spinel CoCr2O4 (Fd-3m), on the r2SCAN+U structure | r2SCAN+U with independent particles and HSE06's gap, where absorption reaches 1 per μm | calculated optical gap: 3.91 eV [experiment: band gap 2.5 eV (single crystal, 10 K, optical conductivity onset from reflectivity)]
orthorhombic ZnSb, structure relaxed at the r²SCAN level | r2SCAN with independent particles and HSE06's gap, where absorption reaches 1 per μm (remark: by direct transitions alone, 0.47 eV above the indirect gap) | calculated optical gap: 1.06 eV [experiment: band gap 0.5 eV (298 K)]